When double perovskite Ba2InTaO6 is calculated with r2SCAN, the band gap energy E_g at room temperature (r2SCAN) is 4.06 eV.
We ran r2SCAN on rhombohedral Ca2Ni6BP (R-3m) and found that its imaginary part of the interband dielectric function at 0.5 eV is 95, its imaginary part of the interband dielectric function at 0.75 eV is 53, its imaginary part of the interband dielectric function at 1 eV is 40, its imaginary part of the interband dielectric function at 1.25 eV is 29, its imaginary part of the interband dielectric function at 1.5 eV is 19 and its imaginary part of the interband dielectric function at 2 eV is 14.
When Tb2Se3 (Pnma) is calculated with r2SCAN, the electron polaron coupling constant α is 0.955, the polaronic binding energy of a conduction electron is 24 meV, the electron effective mass including polaronic renormalisation is 0.50 m₀, the hole Fröhlich parameter α_h is 1.12, the E_bind of the hole polaron is 28 meV and the hole-polaron mass m_pol is 0.63 m₀.
We ran rev-vdW-DF2 on C49 HfGe2 and found that its average volume per atom is 18.4 Å^3/atom. As measured, HfGe2 (Cmcm) has a volume of 18.03 Å³/atom (diffraction).
We ran r2SCAN on wurtzite BAs (P6_3mc) and found that its shear modulus μ is 139 GPa, its elastic modulus (E) is 314 GPa, its Poisson's ratio is 0.13, its crystallographic density D_x is 5.21 g/cm³, its hydrostatic bulk modulus is 141 GPa and its A^U is 0.14. As measured, BAs (cubic, F-43m) has a shear modulus of 128 GPa, a Young's modulus of 388 GPa (single crystal) and a Poisson's ratio of 0.22. As measured, BAs (zinc blende, F-43m) has a bulk modulus of 148 GPa. As measured, BAs (zincblende, F-43m) has a density of 5.22 g/cm³ (300 K).
When monoclinic Sr2CaPbS4 (P2/m) is calculated with PBEsol, the formation energy per atom is -1.79 eV/atom.
We ran PBEsol on NaYIn2I6 (R3) and found that its bulk modulus is 14 GPa.
We ran r2SCAN on monoclinic BaCr5S8 (C2/m) and found that its slope of ln(magnetic moment) vs. ln(volume) is 0.35 and its hydrostatic bulk modulus is 69.5 GPa.
When monoclinic Y4BNS2 (P2/m) is calculated with r2SCAN (remark: doubtful), the electron-phonon resistivity at 300 K is 52.9 μΩ-cm.
We ran HSE06 on the Zn 2p3/2 core level of chalcopyrite ZnGeP2 (I-42d) and found that its binding energy below the valence band edge is 1018.34 eV.
We ran HSE06 on yttrium substituting for aluminum next to the hydrogen interstitial in wurtzite AlN and found that its E(-1/+1) - E_VBM is 3.40 eV and its E_CBM - E(-1/+1) is 2.20 eV.
When hexagonal Sr3(BO3)As (P6_3/mmc) (calculated at 600 K) is calculated with r2SCAN, the median free path of the heat carriers is 9.9 nm, the median heat-carrier speed is 2.5 km s⁻¹ and the median phonon scattering time for heat-carrying modes is 4.1 ps.
We ran r2SCAN on cubic ZnBe3Se4 (P-43m) and found that its phonon free energy at 50 K is 51 meV/atom, its phonon free energy at 100 K is 48 meV/atom, its phonon free energy at 200 K is 35 meV/atom, its phonon free energy at 298 K is 14 meV/atom, its phonon free energy at 600 K is -92 meV/atom and its phonon free energy at 1000 K is -289 meV/atom.
When rhombohedral Hf3Al4C6 (R-3m) is calculated with r2SCAN, the mean atoms-in-molecules (AIM) charge on Hf is 2.09 e, the mean atoms-in-molecules (AIM) charge on Al is 2.37 e and the mean atoms-in-molecules (AIM) charge on C is -2.63 e.
We ran r2SCAN on CaSiP2 (P41212) and found that its theoretical smallest direct band-gap energy E_g,dir is 1.28 eV.
We ran Boltzmann equation in r²SCAN on cubic Mg3ZnO4 (Pm-3m) and found that its coherence fraction κ_C/(κ_P + κ_C) at room temperature from r2SCAN BTE calculations is 2.68 %, its max-to-min anisotropy ratio of the phonon thermal conductivity at room temperature from r²SCAN BTE calculations is 1.00, its lowest principal lattice thermal conductivity at room temperature from the phonon Boltzmann equation with r2SCAN force constants is 23.12 W m-1 K-1, its r2SCAN Boltzmann-equation mean phonon linewidth relative to frequency at room temperature is 1.52 %, its orientation-averaged phonon thermal conductivity at room temperature from r²SCAN Boltzmann transport calculations is 23.12 W m-1 K-1 and its average lattice thermal conductivity at room temperature for a grain size of 20 nm (r2SCAN) is 7.23 W m-1 K-1.